Computed values

Within r²SCAN+rVV10, Li₂BeF₄ (No. 87) is found to have a theoretical direct band gap of 8.02 eV.
Within DFT (r2SCAN), α-NaSbS₂ is found to have a theoretical direct band gap of 1.28 eV. When NaSbS2 (alloy, Fm-3m) is measured, the smallest direct gap is 2.0 eV (film, optical absorption).
Li₃YBi₂ (No. 164) was studied in hybrid DFT (HSE06), where its theoretical direct band gap equals 1.11 eV.
BaLaAlO₄ (No. 107) was studied in hybrid DFT (HSE06), where its theoretical direct band gap equals 4.30 eV.
Within DFT (r2SCAN), LiSCN (No. 12) is found to have a theoretical direct band gap of 4.38 eV.
Within hybrid DFT (HSE06), BiHgO₃ (No. 146) is found to have a theoretical direct band gap of 2.13 eV.
LiBa4B3N6 (Im-3m) was studied in hybrid DFT (HSE06), where its theoretical direct band gap equals 3.74 eV.
Within hybrid DFT (HSE06), AsTeI (C2/m) is found to have a theoretical direct band gap of 1.41 eV.
Within hybrid DFT (HSE06), BaYCuTe₃ (No. 63) is found to have a theoretical direct band gap of 1.51 eV.
Within hybrid DFT (HSE06), NaNO₃ (No. 9) is found to have a theoretical direct band gap of 5.52 eV.
Li₇ONTe (No. 74) was studied in hybrid DFT (HSE06), where its theoretical direct band gap equals 3.63 eV and its theoretical band gap including spin-orbit coupling equals 3.38 eV.
Ba₂CdWO₆ (No. 148) was studied in hybrid DFT (HSE06), where its theoretical direct band gap equals 4.85 eV, its mass per unit volume equals 7.61 g/cm^3 and its E_compound − E_competing phases equals -29 meV atom⁻¹.